Computed values

| crystal | symmetry | system | experiment | functional | remark | result |
|---|---|---|---|---|---|---|
| hexagonal GeTe | P6$_3$/mmc | - | GeTe (Fm-3m): volume = 27.16 Å³/atom (diffraction) | MS0 | - | V/N 26.1 Å³ per atom |
| monoclinic VO$_2$F | Cc | - | - | r²SCAN | signs depend on the cell's orientation | linear electrooptic coefficient r33 (ionic term) 72.8 pm/V; linear electrooptic coefficient r31 (ionic term) -48.8 pm/V; linear electrooptic coefficient r53 (ionic term) -26.2 pm/V; linear electrooptic coefficient r51 (ionic term) 23.6 pm/V; linear electrooptic coefficient r23 (ionic term) 17.2 pm/V; linear electrooptic coefficient r42 (ionic term) 8.63 pm/V |
| BaSbAsO6 | P312 | - | - | LMBJ | - | m$_e$* 0.65 m_0 |
| EuSnSbO6 | P312 | at 300 K | - | r²SCAN | - | cubic anharmonic force as a percentage of the harmonic force at classical thermal displacements 14; percentage contribution of four-phonon processes to the scattering of heat-carrying phonons 3; coherences' conductivity κ$_C$ as a percentage of total lattice thermal conductivity 2 |
| tetragonal AuMgSrSi$_2$ | I$\bar{4}$m2 | - | - | PET-OMat-S (machine-learned potential) | - | heat of formation -0.48 eV per atom |
| monoclinic Au$_5$Cu$_2$Pd$_5$ | C2/m | - | - | r²SCAN | - | mean imaginary part of the interband dielectric function from 800 to 2500 nm 31 |
| In6P3As2Sb | P3m1 | - | - | GGA-PBEsol | - | C$_{44}$ 21.80 GPa; VRH Poisson's ratio 0.303; Vickers hardness (empirical model) 3.908 GPa; isotropic aggregate V$_P$ 4.177 km/s; shear sound speed (polycrystalline) 2.220 km/s; Debye characteristic temperature from elastic data 243.9 K |
| Ni4CuIn | F-43m | - | - | GGA-PBEsol | - | wavenumber of the lowest-lying optical phonon at the Brillouin zone centre (negative if imaginary) 88.65 cm⁻¹ |
| monoclinic CdCeNa$_2$Se$_4$ | P2/m | - | - | r2SCAN+rVV10 | - | Ce 5d PDOS per atom integrated over occupied states 2.1; Ce 4f PDOS per atom integrated over occupied states 1.0; occupied Ce 4f band centre relative to the VBM -0.86 eV; Cd 4d PDOS per atom integrated over occupied states 10; occupied Cd 4d band centre relative to the VBM -7.73 eV; Se 4p PDOS per atom integrated over occupied states 4.8 |
| Mg3MnTe4 | I-42m | - | - | r2SCAN, with HSE06's ε∞ | - | highest zone-centre phonon wavenumber with the longitudinal-optical (LO) correction 288 cm⁻¹; birefringence in the static limit 0 |
| Ba2Ag2In3 | C2/m | - | - | r²SCAN | - | ρ × λ (worst axis) 30.5 ×10⁻¹⁶ Ω m² |
| rhombohedral WScN$_3$ | R3c | W self-interstitial (W$_{i}$) | - | r2SCAN with HSE06 band edges | further charges may be stable | ZPL energy for hole capture by the +4 charge state 1.62 eV; reorganization energy for hole capture by the q = +4 defect 0.56 eV; average phonon energy ⟨ħω⟩ for hole trapping at a defect of charge +4 58 meV; lower limit of the Huang-Rhys parameter for hole capture at q = +4 9.8; E$_{em}$ (radiative h⁺ capture, initial charge +4) 1.05 eV |
| VN(100) (Fm$\bar{3}$m)/Na$_2$Se(111) (Fm$\bar{3}$m) interface | - | - | - | r2SCAN+rVV10 | - | shortest interfacial contact distance 2.56 Å; interface dipole (ID) 0.89 eV |
| NiSi(001) (Pnma)/Na$_3$OCl(100) (Pm$\bar{3}$m) interface | - | - | - | r2SCAN+rVV10 with HSE06 band edges | this method failed a lab check: a barrier's change between two metals on one substrate | Schottky barrier Φ$_n$ 0.532 eV; Schottky barrier Φ$_p$ 3.13 eV |
| tetragonal Sn$_4$TeSe$_4$ | I4/m | - | - | r2SCAN+rVV10 | - | lightness in the CIE L*a*b* color space 78; color coordinate a* -5; b* coordinate in CIELAB colour space -2; CIE 1976 a,b chroma 5 |
| Tm2Ni3B6 | Cmmm | - | - | r²SCAN | - | total magnetization excluding 4f moments 0.50 μB per formula unit; magnetization excluding 4f moments 0.052 T; spin polarization P at E$_F$ (%, excl. 4f moments) 13 |
| K2AgVSe4 | Fddd | (100) surface, 5.9 Å film | - | HSE06 | - | magnetic moment per atom 0.12 μ_B/atom |
| monoclinic Ga$_2$O$_3$ | - | F-for-O substitution (FO), site 4i at 0.16 0 0.61 | - | r2SCAN with HSE06 band edges | - | (+/0) level's depth below the conduction band minimum 0.03 eV |
| tetragonal TiZnSb$_2$O$_6$ | I$\bar{4}$2d | - | - | r2SCAN+rVV10 | - | calculated E$_g$ 2.94 eV |
| hexagonal BaBr$_2$ | - | +3% uniaxial strain along [1-100] | - | rSCAN | - | calculated smallest direct gap 4.176 eV |
| orthorhombic Sr$_2$Ge(001) | Pnma | - | - | RPBE | - | *OH adsorption energy ΔE from RPBE -1.48 eV |
| tetragonal CdSiBi$_2$ | I$\bar{4}$2d | +2% uniaxial strain along [100], other dimensions held | - | sX-LDA | - | calculated E$_g$ 0.00 eV |
| rhombohedral AcTlI | R$\bar{3}$m | at 600 K | - | r2SCAN+rVV10 | - | median speed of heat-carrying phonons along the lowest-κ direction 0.54 km/s; median phonon lifetime (heat-carrying modes, minimum-κ direction) 23 ps |
| monoclinic AgNH$_3$Br(010) | P2$_1$/m | top layer H, then AgNHBr, from the bulk band edges | - | HSE06 | - | E$_{vac}$ − E$_{CBM}$ 2.50 eV |
| monoclinic Pr$_2$NF$_3$ | C2/m | - | - | HSE06 | 4f levels left out | calculated E$_g$ (direct) 4.20 eV |
| rock-salt SnS | Fm-3m | - | volume = 24.39 Å³/atom (diffraction) | MACE-MPA-0 (machine-learned potential) | - | V/N 25.1 Å³ per atom |
| orthorhombic Co$_2$MoW$_2$Ta | Fmm2 | on the lattice of TaNb2MoCo2 | - | HSE06 | - | calculated E$_g$ 0.00 eV |
| orthorhombic TiCa$_2$O$_4$ | Fddd | - | - | r²SCAN | - | principal EFG component V$_{zz}$ at the Ca site -5.13 ×10²¹ V/m²; (V$_{xx}$ − V$_{yy}$)/V$_{zz}$ at the Ca site 0.36; magnitude of e²qQ/h at the Ca site 5.06 MHz; highest Ca NQR frequency 1.07 MHz; principal EFG component V$_{zz}$ at the Ti site -5.96 ×10²¹ V/m²; (V$_{xx}$ − V$_{yy}$)/V$_{zz}$ at the Ti site 0.83 |
| cubic AuRhV$_6$ | Pm$\bar{3}$ | - | - | r²SCAN | - | R(450 nm) 60 %; R(550 nm) 67 %; R(633 nm) 68 %; R(650 nm) 68 % |
| monoclinic GaIn$_2$LiI$_4$ | P2/m | - | - | GGA-PBEsol | - | V/N 34.3 Å³ per atom |
| Cr3Ir | Pm-3n | Al substituting for Ir, 1 in 8 | - | optB88-vdW | doubtful: it includes the strain energy of another functional's geometry | substitution energy E$_{sub}$ -0.16 eV |
| orthorhombic GaMnMg$_2$N$_4$ | Pmn2$_1$ | - | - | r2SCAN shifted to the HSE06 gap | - | calculated onset energy in excess of the band gap E$_g$ 0.31 eV; direct-transition absorption onset at α = 10 × 10⁴ cm⁻¹ 2.61 eV; direct optical absorption coefficient α at λ = 589 nm 7.5 per μm; ideal solar cell efficiency for a 0.5 μm thick absorber with direct absorption only 20.0 % |